Computed values

HSE06 gives Zn4SSe3 (P3m1) (at 1.5 GPa) a theoretical minimum direct band gap of 2.541 eV.
rVV10 gives ordered PtSe0.75S1.25 (P3m1, trigonal) (remark: without LO-TO splitting) an ω_max(Γ) of 311 cm^-1.
r²SCAN predicts that CaNbP2O8 (C2/m, monoclinic) has an energy offset ΔE to the next same-spin valence band of 2.59 eV.
r²SCAN gives GdNaAs2O7 (C2, monoclinic) a mean Bader atomic volume of sodium of 9.3 Å^3, a mean Bader atomic volume of gadolinium of 14.9 Å^3, a mean Bader atomic volume of arsenic of 7.8 Å^3 and a mean Bader atomic volume of oxygen of 17.5 Å^3.
r2SCAN+rVV10 gives the tantalum selenide Ta2Se (P4/nmm, tetragonal) (at 300 K) (remark: metallic, and in good metals electrons carry most of the heat; the lattice part leaves out scattering by electrons, so may be too high) an electronic part of the thermal conductivity (WF law, r2SCAN, 300 K) of 5.2 W/(m K), a phononic part of the thermal conductivity for heat flow along the crystallographic a axis of 17 W/(m K), a κL along b of 17 W/(m K) and a κ_lat (c axis) of 1.6 W/(m K).
PBEsol+DMFT gives HfRuNi4 intermetallic (F-43m, cubic) a maximum PM-phase persistent d-shell moment of 0.362 Bohr magnetons, an instantaneous d-shell moment (maximum over sites) of 1.538 Bohr magnetons and a m*/m_band of 1.617.
r2SCAN+U shifted to the HSE06 gap predicts that the cerium nickel neptunium oxide CeNiNpO6 (P-31c, trigonal) has a long-wavelength refractive index of 2.29, an electronic dielectric constant of 5.26, a 589 nm refractive index of 2.41, a static electronic birefringence of 0.019, a birefringence at 589 nm of 0.011 and an Abbe number (νd) of 13.
r2SCAN+rVV10 predicts that TiRb2Br2Cl4 (I4/mmm, tetragonal) has an E_form of -2.03 eV/atom.
r²SCAN gives Th3P4 (I-43d) (at 300 K) a heat-carrier mean free path (median) of 37 nm, a median group speed of heat-conducting phonon modes of 2.2 km/s and a median phonon scattering time for heat-carrying modes of 19 ps.
r²SCAN gives BaMg2Pt3 intermetallic (P6/mmm, hexagonal) a ρλ along the worst axis of 20.4 ×10⁻¹⁶ Ω m².
r²SCAN predicts that La3MgAg4 (P4/mmm) has a magnetic moment per atom of 0.03 Bohr magnetons per atom.
r2SCAN+rVV10 predicts that the thallium platinum iodide Tl2PtI4 (P4/mmm, tetragonal) has an effective mass of conduction electrons within the a–b plane of 0.37 m_e and an effective electron mass in the c direction of 2.5 m_e.
r²SCAN predicts that V6GeP (Pm-3, cubic) has a modulus of rigidity of 108 GPa and a Young's modulus E of 277 GPa.
r2SCAN+rVV10 gives BaWO4(001) covered by SrTl(100) (remark: this method failed a lab check: work of separation) an ideal work of separation of 0.792 J m-2.
r2SCAN+U+rVV10 gives the rubidium vanadium chloride RbVCl3 (P63/mmc, hexagonal) a 11 component of the elastic stiffness tensor in Voigt notation of 43.5 GPa, a 12 component of the elastic stiffness tensor in Voigt notation of 14.4 GPa, a 13 component of the elastic stiffness tensor in Voigt notation of 9.8 GPa, a 33 component of the elastic stiffness tensor in Voigt notation of 53.4 GPa and a 44 component of the elastic stiffness tensor in Voigt notation of 1.1 GPa.
r²SCAN gives Zr3Mn2Au (P4/mmm) a Mn local moment of 3.72 Bohr magnetons.
r²SCAN gives Cs2Sb4O11 (C2/m, monoclinic) an atomic volume of 16.2 Å³/atom. Measurements on Cs2Sb4O11 (C2/m) find a volume of 15.99 Å³/atom (diffraction).
r²SCAN gives Mg3Ru2IrSn3 intermetallic (P-62m, hexagonal) a Fermi-level density of states of 0.44 per eV per atom.
r²SCAN gives TaFeRuAl intermetallic (F-43m, cubic) a 11 component of the elastic stiffness tensor in Voigt notation of 444 GPa, a 12 component of the elastic stiffness tensor in Voigt notation of 148 GPa and a 44 component of the elastic stiffness tensor in Voigt notation of 148 GPa.
r2SCAN+rVV10 predicts that Na2NiN6H14 (I4/m, tetragonal) has an abs(CQ) for Ni of 44.7 MHz and a max. NQR freq. (Ni) of 22.4 MHz.
r²SCAN predicts that Ti2Ru3Sb2 (R3m) has a bulk modulus B of 193 GPa.
PBEsol gives the scandium molybdenum tin nitride ScMoSnN (P63mc, hexagonal) a bulk modulus B of 151 GPa.
r2SCAN+U predicts that BiCuO3 (R3c) has a max. AM spin splitting of 0.30 eV, a mean altermagnetic spin-splitting energy ⟨ΔE⟩ of 0.049 eV and an energy by which the lowest altermagnetic ordering is favored over its best non-AM competitor of 95.7 meV per magnetic atom.
r²SCAN gives Co3PdPt4 intermetallic (Cmmm, orthorhombic) an atomic volume of 13.9 Å³/atom.